{"formula": "Ag2MnSeO6", "sg": "R3", "case": "spins parallel", "xc": "r²SCAN", "maximum atom-resolved spin moment [Bohr magnetons]": 2.756}
{"formula": "PdSnSe3", "sg": "C2/m, No. 12", "xc": "r2SCAN+SOC", "remark": "The undoped crystal's own electrons and holes change the coefficient by 10 μV/K or more up to 10¹⁹ per cm³ at 900 K, and the second set's often at heavier doping and lower temperature too. Those values hang on the gap, and on giving electrons and holes the same relaxation time. r2SCAN usually makes a gap too narrow", "S_undoped(600 K) with DOS scattering [uV/K]": -510, "S_undoped(900 K) with DOS scattering [uV/K]": -334}
{"formula": "AgBiP2S6", "sg": "P-1, No. 2", "case": "structure from r2SCAN with the rVV10 vdW correction", "xc": "G0W0 from r2SCAN, plus r2SCAN's shift by spin-orbit coupling", "calculated electronic band gap [eV]": 1.7, "experimental value": "band gap = 1.7 eV (powder, 295 K, diffuse reflectance)"}
{"formula": "Ta3VC2P2", "sg": "P-3m1, No. 164", "xc": "HSEsol", "cell volume per atom [Å^3/atom]": 13}
{"formula": "CuAs2O4", "sg": "P4_2/mbc, No. 135", "xc": "MS2", "calculated lowest direct bandgap [eV]": 2.18}
{"formula": "CsKTe", "sg": "P42/mmc", "xc": "r²SCAN", "ΔEf [eV/atom]": -1.2}
{"formula": "Hf3Au2Al", "sg": "Fd-3m", "xc": "r²SCAN", "Hf 5d projected DOS at the Fermi level (states/eV per Hf atom)": 0.93, "Au 5d projected DOS at the Fermi level (states/eV per Au atom)": 0.15, "Al 3p projected DOS at the Fermi level (states/eV per Al atom)": 0.18}
{"formula": "LaNb2Ga4", "sg": "I4/mmm, No. 139", "xc": "r²SCAN", "La 5d projected DOS at the Fermi level (states/eV per La atom)": 0.54, "La 4f projected DOS at the Fermi level (states/eV per La atom)": 0.068, "Nb 4d projected DOS at the Fermi level (states/eV per Nb atom)": 1.25, "Ga 4s projected DOS at the Fermi level (states/eV per Ga atom)": 0.020, "Ga 4p projected DOS at the Fermi level (states/eV per Ga atom)": 0.18}
{"formula": "Ra2GdAmO6", "sg": "Fm-3m, No. 225", "xc": "r2SCAN shifted to the HSE06 gap", "photon energy hν at the 10 per micron onset of direct absorption [eV]": 4.11, "optical absorption coefficient for vertical transitions at a wavelength of 589 nm [per μm]": 0.00, "maximum theoretical PV efficiency for a 0.5-micrometer-thick absorber (direct absorption only) [%]": 1.2}
{"formula": "NbAu3", "sg": "P4/mmm", "xc": "r²SCAN", "real part of the dielectric function at 633 nm": -8.0, "imaginary part of the dielectric constant at a wavelength of 633 nm": 18}
{"formula": "SmBiW2O9", "sg": "Pnma, No. 62", "xc": "revPBE+D3", "ΔEf [eV/atom]": -2.2}
{"formula": "ordered SrIn1.5Ga0.5O4", "sg": "R-3m, No. 166", "xc": "evGW0@r2SCAN", "calculated Eg^dir [eV]": 3.510}
{"formula": "Cu3Mn2O8", "sg": "P-1, No. 2", "xc": "r2SCAN+U", "electron effective mass me* at 12° to [011] [m0]": 2.2, "conduction-band effective mass 12° off the bc-plane normal [m0]": 5.5, "electron effective mass me* at 15° to [01−1] [m0]": 9.9}
{"formula": "Am6ZrO12", "sg": "R-3, No. 148", "xc": "r²SCAN", "magnetic polarization J [T]": 1.43, "electron spin polarisation at εF [%]": 100}
{"formula": "MnNi4", "sg": "I4/m", "xc": "WC", "mean density of states in a window of roughly ±0.4 eV centred on EF [states/eV per atom]": 1.375, "spin polarisation in the vicinity of the Fermi level [%]": -16.69, "maximum atom-resolved spin moment [Bohr magnetons]": 3.033, "experimental value": "Ni0.8Mn0.2 (alloy): ordered moment = 0.98 μB (for Mn, 96 K, in 20 kOe field, neutron diffuse scattering)"}
{"formula": "Rb3Bi2Br3Cl6", "sg": "P321, No. 150", "xc": "r2SCAN+rVV10", "in-plane (ab) hole effective mass [m0]": 2.5, "effective hole mass along the crystallographic c axis [m0]": 0.64}
{"formula": "Nb5Sb4", "sg": "I4/m", "case": "(310) surface, ending in Sb (out of NbSb) over Nb, Sb, Nb (out of NbSb) and Nb", "xc": "r²SCAN", "outward relaxation of surface Sb atoms relative to the slab center [Å]": 0.30}
{"formula": "Au2O3", "sg": "Fdd2, No. 43", "case": "Cl_O center, 8a site (0, 0, 0.06), in equilibrium with the host's decomposition products", "xc": "r2SCAN with HSE06 band edges", "formation energy ΔEf with the Fermi level at the center of the bandgap [eV]": 1.73}
{"formula": "Mg14GaSn", "sg": "Amm2, No. 38", "xc": "r²SCAN", "lightness (L*)": 95, "redness (a*)": 0.00, "b* (CIELAB color)": 0.00, "CIELAB chroma C*": 0.00}
{"formula": "Hf2ZrTiO8", "sg": "P-42m", "case": "-0.5% biaxial strain in the (001) plane", "xc": "GGA-PBEsol", "a [Å]": 5.001, "unit cell dimension c [Å]": 5.055, "crystallographic density Dx [g/cm³]": 8.198, "average nearest-neighbor distance [Å]": 1.985, "minimum first-shell distance around Zr [Å]": 2.106, "longest Zr bond length in the first coordination shell [Å]": 2.286}
{"formula": "AgAlSiTe4", "sg": "I-4", "case": "+2.4% uniaxial strain along [001], other dimensions held", "xc": "SCAN+rVV10", "orientationally averaged effective hole mass (harmonic average) [m0]": 0.299, "strain energy [meV/atom]": 2.793, "stress along the uniaxial loading direction (positive for tension) [GPa]": 1.254}
{"formula": "FrAm(SO4)2", "sg": "P-1, No. 2", "xc": "r²SCAN", "modulus of the Am atomic spin moment with SO coupling [Bohr magnetons]": 5.28, "total spin moment M_spin with spin–orbit coupling (SOC) [μB per formula unit]": 5.85}
{"formula": "Cs3MgCd2Cl9", "sg": "P-3m1, No. 164", "xc": "r2SCAN+rVV10", "formation energy relative to the convex hull [meV/atom]": 4, "energy of cohesion [eV/atom]": 3.26, "crystallographic density Dx [g/cm³]": 3.90}
{"formula": "Sb2AlNAs2", "sg": "P3m1", "xc": "SG4", "cell volume per atom [Å^3/atom]": 22}
{"formula": "CaLaAg", "sg": "I4mm, No. 107", "xc": "r²SCAN", "average Bader charge of Ca [e]": 1.19, "average Bader charge of La [e]": 0.45, "average Bader charge of Ag [e]": -1.63}
{"formula": "Ga2CrS4", "sg": "P-1, No. 2", "xc": "r2SCAN+rVV10", "B0 [GPa]": 41}
{"formula": "hexagonal TiB2(10-11) with a cubic CoSi2(110) overlayer", "xc": "r2SCAN+rVV10", "ideal work of separation [J m⁻²]": 3.60, "shortest distance across the interface [Å]": 2.07, "contact potential difference Φ(CoSi2) − Φ(TiB2) [eV]": 0.48}
{"formula": "ScCuAgZn", "sg": "F-43m", "xc": "r²SCAN", "B0 [GPa]": 104}
{"formula": "TaMoPt2Al4", "sg": "Pmmm, No. 47", "xc": "PET-OMAD-S (machine-learned potential)", "VRH shear modulus G [GPa]": 64.10, "VRH-averaged elastic modulus E [GPa]": 171.7, "νH": 0.340, "longitudinal wave velocity of the polycrystalline aggregate [km/s]": 4.957, "transverse wave speed cT in a polycrystalline solid [km/s]": 2.443, "Debye temperature from elastic wave velocities [K]": 331.3}
{"formula": "Fr3KCl4", "sg": "Cmmm", "xc": "r2SCAN+rVV10", "energy separation between the two highest valence bands [eV]": 0.00}
{"formula": "Y6RuO12", "sg": "R-3, No. 148", "case": "600 K", "xc": "r²SCAN", "a-axis lattice thermal conductivity [W/(m K)]": 1.8, "lattice thermal conductivity along the b axis [W/(m K)]": 1.8, "c-axis lattice thermal conductivity [W/(m K)]": 2.1}
{"formula": "Sr2FeO3F", "sg": "I4mm, No. 107", "case": "Mg_Fe center, substitution level 1/4", "xc": "r2SCAN+rVV10", "M_tot per cell [Bohr magnetons]": 4, "maximum atom-resolved spin moment [Bohr magnetons]": 3.751}